Experiment gives N2 (β, hexagonal close-packed, P63/mmc, 4 atoms per cell) a volume of the unit cell of 93.4 Å³. Experiment gives UMo6S8 (rhombohedral, R-3, Z = 3, hexagonal axes) a volume of the unit cell of 802.9 Å³. Experiments find that TaPbSe2 (P-6m2, Z = 1, diffraction) has a volume of the unit cell of 95.82 Å³. Experiment gives TiSe2 (1T, P-3m1, 3 atoms per cell) a volume of the unit cell of 65.22 Å³. Experiments find that C8H16Au2CoN8O8 (P-1, 43 atoms per cell, 293 K, diffraction) has a volume of the unit cell of 538.8 Å³. Experiments find that EuAg4Sb2 (R-3m, hexagonal axes, 21 atoms per cell, 295 K, diffraction) has a volume of the unit cell of 477.1 Å³. Experiment gives Pd3Sn (L1_2, Pm-3m, 4 atoms per cell) a volume of the unit cell of 62.85 Å³. Experiment gives KScO2 (α-NaFeO2 type, R-3m, hexagonal axes, Z = 3, powder) a volume of the unit cell of 164.3 Å³. Experiment gives Ba2SrIn2O6 (I4/mmm, 22 atoms per cell, diffraction structure refinement) a volume of the unit cell of 369.8 Å³. Experiment gives TiFeO3 (R-3, hexagonal axes, 30 atoms per cell, diffraction) a volume of the unit cell of 315.9 Å³. Experiments find that V4NiH4C4N2O10 (Cmcm, 100 atoms per cell, 273 K, diffraction) has a volume of the unit cell of 1131 Å³. Experiments find that CsCdPO4 (P21, Z = 4, 100 K, diffraction) has a volume of the unit cell of 483.6 Å³. Experiment gives KNbO3 (phase II, tetragonal, P4mm, 5 atoms per cell, 543 K) a volume of the unit cell of 64.91 Å³. Experiment gives NiTe (P63/mmc, Z = 2, room-temperature powder XRD) a volume of the unit cell of 72.14 Å³. Experiments find that Pr2Ru2O7 (Fd-3m, 88 atoms per cell, powder, 300 K, time-of-flight neutron diffraction) has a volume of the unit cell of 1115 Å³. Experiments find that HfGeSe (P4/nmm, 6 atoms per cell) has a volume of the unit cell of 111.7 Å³. Experiment gives SiO2 (α quartz, P3121, Z = 3, 298 K) a volume of the unit cell of 112.1 Å³. Experiments find that Bi8Se7 (P-3m1, 45 atoms per cell) has a volume of the unit cell of 1321 Å³. Experiments find that K3Cr2P3S12 (P21/c, Z = 4, diffraction) has a volume of the unit cell of 2092 Å³. Experiment gives KAg2AsO4 (I-42m, 16 atoms per cell, 293 K, diffraction) a volume of the unit cell of 246.8 Å³. Experiment gives Ba3Nb2O8 (R-3m, hexagonal axes, 39 atoms per cell, diffraction) a volume of the unit cell of 674.3 Å³. Experiment gives Y (β, bcc (W type), Im-3m, 2 atoms per cell, high-temperature phase) a volume of the unit cell of 67.42 Å³. Experiments find that SmClO (P4/nmm, 6 atoms per cell, powder X-ray diffraction) has a volume of the unit cell of 106.6 Å³. Experiments find that FeO (rock-salt, Fm-3m, 8 atoms per cell, 298 K, wuestite Fe_xO, nominally FeO) has a volume of the unit cell of 81.3 Å³. Experiments find that VH6C2SeNO5 (P21/c, Z = 4, 100 K, diffraction) has a volume of the unit cell of 597.7 Å³. Experiment gives HgAs2O6 (P-31m, 9 atoms per cell, 293 K, diffraction) a volume of the unit cell of 101.6 Å³. Experiment gives RbLiBr2 (Cmcm, 16 atoms per cell, diffraction) a volume of the unit cell of 505 Å³. Experiments find that V7S8 (eliopoulosite, P3221, Z = 3, single crystal, single-crystal XRD) has a volume of the unit cell of 674.3 Å³. Experiments find that C6H4O5N2 (P212121, Z = 4, 293 K, diffraction) has a volume of the unit cell of 718.8 Å³. Experiments find that La2C3 (I-43d, Z = 8, laboratory powder X-ray diffraction) has a volume of the unit cell of 685 Å³. Experiment gives Nb2InC (P63/mmc, Z = 2) a volume of the unit cell of 125.1 Å³. Experiments find that Mn(OH)2 (pyrochroite, P-3m1, Z = 1) has a volume of the unit cell of 45.11 Å³.